- intermetallic La$_4$Ir$_3$ (I-43d): r2SCAN D(E$_F$) 0.67 per eV per atom
- intermetallic YbAgGa$_2$ (Pnma): r2SCAN unscreened Drude plasma energy 2.98 eV, lowest unscreened intraband plasma energy over electric-field directions 2.21 eV, lowest plasmon energy 13.17 eV, solar energy absorption of an opaque layer 44 %, luminous transmittance of a 10 nm thick film 17 %, spectral width of the indefinite-permittivity range 0.00 eV
- rock-salt TiO: r2SCAN K$_0$ 187 GPa
- intermetallic Ti$_3$V$_3$Ir$_2$ (R32): r2SCAN single-crystal elastic constant C11 305 GPa, single-crystal elastic constant C12 131 GPa, single-crystal elastic constant C13 144 GPa, single-crystal elastic constant C33 309 GPa, single-crystal elastic constant C44 88.3 GPa, single-crystal elastic constant C14 9.1 GPa
- ordered Mg$_{0.2}$Cd$_{0.8}$S$_{0.8}$Te$_{0.2}$ (I-4m2): PBEsol ΔH$_f$ -0.71 eV/atom
- Li$_2$PaPuSe$_4$ (lithium protactinium plutonium selenide) (P2/m): r2SCAN volume magnetization μ$_{0M}$ 0.42 T, spin polarisation P(E$_F$) 100 %
- LiAtO$_3$ (P6$_3$): r2SCAN theoretical E$_g$ (direct) 3.57 eV, theoretical E$_g$ (with SOC) 2.20 eV, theoretical spin-orbit-corrected direct band-gap energy 2.53 eV
- NaFe4Sb12 (Im-3): r2SCAN K$_0$ 71 GPa [measured: bulk modulus 94 GPa (filled skutterudite, 300 K, high-pressure synchrotron powder XRD)]
- Hg$_4$I (mercury iodide) (C2/m): r2SCAN+rVV10 Hg-5d N(E$_F$) per eV per Hg atom 0.009, I-5p N(E$_F$) per eV per I atom 0.19
- Ba6SeS5 (C2/m): HSE06 theoretical bandgap energy 3.04 eV
- δ-Er2S3 (P21/m): r2SCANh (remark: 4f levels left out) theoretical E$_g$ (direct) 2.37 eV [measured: band gap 2.58 eV (monoclinic, single crystal)]
- SnGe2Si2 (C2/m), (001) surface, 11.0 Å film, hydrogen-capped: HSE03 theoretical bandgap energy 1.23 eV
- BaNbO$_{16}$I$_5$ (Cc): r2SCAN m$_h$* (∥ a) 3.2 m_0, effective hole mass parallel to b 8.8 m_0, hole effective mass perpendicular to the ab plane 23 m_0
- CuPdS$_6$ (copper palladium sulfide) (P-1): r2SCAN+rVV10 mean Bader charge on copper atoms 0.67 e, mean Bader charge on palladium atoms 0.42 e, mean Bader charge on sulfur atoms -0.18 e
- monolayer WSi2N4 on NiTe2: r2SCAN+rVV10 with HSE06 band edges (remark: this method failed a lab check: a barrier's change between two contacts, against spectra) n-type SBH 1.583 eV, p-type SBH 1.111 eV
- In$_6$PtGe$_2$O$_9$ (Fm-3m): r2SCAN lattice thermal conductivity along the a axis at room temperature from the Boltzmann transport equation with r2SCAN 2.08 W/m·K, κ$_{ph}$(300 K) parallel to b from the Peierls–Boltzmann equation at the r²SCAN level 2.08 W/m·K, lattice contribution to the c-axis thermal conductivity at room temperature from Boltzmann transport theory at the r2SCAN level 2.08 W/m·K, cutoff MFP giving half of the total lattice thermal conductivity at room temperature by the BTE with the r2SCAN meta-GGA 23.1 nm, direction-averaged phonon thermal conductivity of the isotopically pure crystal at room temperature from the Boltzmann transport equation with r2SCAN 2.09 W/m·K, four-phonon scattering rate of heat-carrying phonons normalized to their total rate at room temperature (Boltzmann equation, r2SCAN functional) 15.0 %
- crystalline Hf3Au on amorphous ZrO2: r2SCAN (remark: a learned potential made the glass) electrode work function (WF) after interface cleavage 3.696 eV, unrelaxed interfacial separation energy per unit area 4.110 J/m^2
- Zn(N3)2 (P21/c), P on N's site, site 4e at 0.41 0.57 0.82: r2SCAN+rVV10 with HSE06 band edges zero-phonon line for hole capture in charge state -1 2.67 eV, reorganization energy for hole capture by the q = -1 defect 1.12 eV, average phonon energy for hole capture in charge state -1 77 meV, ΔE$_b$ (classical, nonradiative hole capture, q = -1) 0.54 eV, luminescence band maximum for radiative capture of a hole by the defect with charge -1 1.55 eV, emission bandwidth at room temperature for hole capture by a center of charge -1 0.73 eV
- SrCuV2O7 (Pnma): r2SCAN ΔH$_f$ -2.45 eV/atom
- Sr2La2O5 (Cmce): DD-RSH-CAM with spin-orbit coupling theoretical bandgap energy 6.09 eV
- NpCr$_2$Ge$_2$ (neptunium chromium germanide) (I4/mmm): rMS-RPBEl magnetization M 0.74 Bohr magnetons per atom
- intermetallic TbCuPb (P6$_3$mc): r2SCAN+SOC (remark: The undoped crystal's own electrons and holes change the coefficient by 10 μV/K or more up to 10²⁰ per cm³ at 300 K, up to 10²⁰ at 600 K and up to 10²¹ at 900 K, and the second set's often at heavier doping and lower temperature too. Those values, of which some even have their sign reversed, hang on the overlap, and on giving electrons and holes the same relaxation time. r2SCAN can close a real gap. In the DFT code and without spin-orbit coupling, HSE06 gives these bands no gap) intrinsic carrier concentration at room temperature 3.8e+20 cm^-3, intrinsic carrier concentration at 600 K 4.1e+20 cm^-3, intrinsic carrier concentration at 900 K 4.7e+20 cm^-3
- ordered Ga$_{0.2}$Al$_{0.8}$N (R3m), temperature: 300, grain: 20: r2SCAN LTC in the direction of easiest heat flow at room temperature from the phonon Boltzmann equation at the r2SCAN level 173.72 W/m·K, direction-averaged phonon thermal conductivity of the isotopically pure crystal at room temperature from the Boltzmann transport equation with r2SCAN 143.82 W/m·K, four-phonon scattering rate of heat-carrying phonons normalized to their total rate at room temperature (Boltzmann equation, r2SCAN functional) 2.0 %, cutoff MFP giving half of the total lattice thermal conductivity at room temperature by the BTE with the r2SCAN meta-GGA 134.7 nm, lattice thermal conductivity along the a axis at room temperature from the Boltzmann transport equation with r2SCAN 173.72 W/m·K, κ$_{ph}$(300 K) parallel to b from the Peierls–Boltzmann equation at the r²SCAN level 173.72 W/m·K
- intermetallic YZnGa (P6$_3$/mmc): r2SCAN (remark: has imaginary modes; without LO-TO splitting) highest phonon wavenumber at q = 0 (without LO–TO splitting) 226 cm^-1
- intermetallic Zr$_4$RuIr$_3$ (I4/mmm): r2SCAN principal component of the electric field gradient at the zirconium site 3.67 ×10²¹ V/m², asymmetry parameter η of the Zr EFG tensor 0.64, magnitude of e²qQ/h at the Zr site 15.6 MHz, highest-frequency Zr NQR line 4.39 MHz, asymmetry parameter η of the Ru EFG tensor 0.00
- Sr2ScIrO6 (C2/m): r2SCAN D(E$_F$) 0.29 per eV per atom
- Ge0.95Cd0.05Se (Pnma), random alloy: HSE06 theoretical bandgap energy 1.36 eV
- NbS3Br (C2/m): r2SCAN+rVV10 V/N 21.9 Å³ per atom
- C$_{13}$H$_{11}$BrF$_3$NO$_4$ (P-1): r2SCAN+rVV10 energy above the ground-state hull 291 meV atom⁻¹, atomisation energy per atom 4.89 eV/atom, mass density 1.84 g/cm³
- Sr2CdSe2F2 (P-4m2), on the lattice of Ba2CdSe2F2: r2SCAN static relative permittivity 18.8
- CrPd$_6$Sb (chromium palladium antimonide) (P4/mmm): r2SCAN fractional change in magnetic moment per fractional change in volume 0.54, hydrostatic bulk modulus 165 GPa
- ordered In$_{0.25}$Ga$_{0.75}$P$_{0.5}$Sb$_{0.5}$ (Pm): HSEsol (remark: without LO-TO splitting) highest phonon wavenumber at q = 0 (without LO–TO splitting) 347 cm^-1